- Sc4Pt7Ga6 (Im-3m): DFT-r2SCAN bulk modulus 160 GPa
- InAlAsSb (Pmm2), biaxial ε$_∥$ = -1.2%, (100) plane: DFT-r2SCAN lattice constant a 4.339 Å, lattice constant b 4.300 Å, lattice constant c 6.062 Å, density 4.970 g/cm³, mean distance to the nearest neighbour 2.577 Å, shortest distance from As to its first shell of neighbours 2.515 Å
- MgHfPdPt (F-43m): DFT-r2SCAN volume 17 Å³ per atom
- 1T-PdSe2 (P-3m1): HISS (remark: without LO-TO splitting) highest zone-center phonon 266 cm⁻¹; vs lab value: PdSe2 (orthorhombic puckered pentagonal layered, Pbca): highest zone-centre phonon = 271.5 cm⁻¹ (300 K, Raman)
- CeYTe3 (Cmcm): r²SCAN+rVV10 formation energy -1.7 eV per atom
- Ca$_2$Ag$_2$In$_3$ (C2/m): DFT-r2SCAN plasma frequency 4.68 eV, rms Fermi velocity 7.19 ×10⁵ m/s, resistivity times mean free path 17.9 ×10⁻¹⁶ Ω m², lowest plasma frequency 4.30 eV, highest plasma frequency 4.99 eV, resistivity times mean free path along best axis 16.7 ×10⁻¹⁶ Ω m²
- La$_{11}$Se$_8$S$_8$ (P-4), (121)-oriented surface: DFT-r2SCAN adsorption energy of whole NH3 in r2SCAN -1.19 eV
- La$_2$O (R-3m): r²SCAN+rVV10 (remark: the magnetic order is undecided) largest atomic moment 0.02 μB, magnetisation 0.03 T, size of the spin polarisation at Fermi level 11 %
- Mg$_2$Pd$_8$Sb (C2/m): DFT-r2SCAN resistivity times mean free path along worst axis 19.2 ×10⁻¹⁶ Ω m²
- Y5MgAl3 (P63/mcm): DFT-r2SCAN interband ε2 (0.5 eV) 49, interband ε2 (0.75 eV) 39, interband ε2 (1 eV) 41, interband ε2 (1.25 eV) 31, interband ε2 (1.5 eV) 24, interband ε2 (2 eV) 12
- 4H-SiC (P63mc), interstitial C: r²SCAN with HSE06 band edges transition level above valence band (+2/+1) 1.11 eV, transition level below conduction band (+2/+1) 2.04 eV, transition level above valence band (+1/0) 1.60 eV, transition level below conduction band (+1/0) 1.55 eV, transition level above valence band (0/-1) 2.76 eV, transition level below conduction band (0/-1) 0.38 eV
- Nb7Au (P4/mmm): rev-vdW-DF2 lowest optical phonon at the zone centre (negative if imaginary) 94.20 cm⁻¹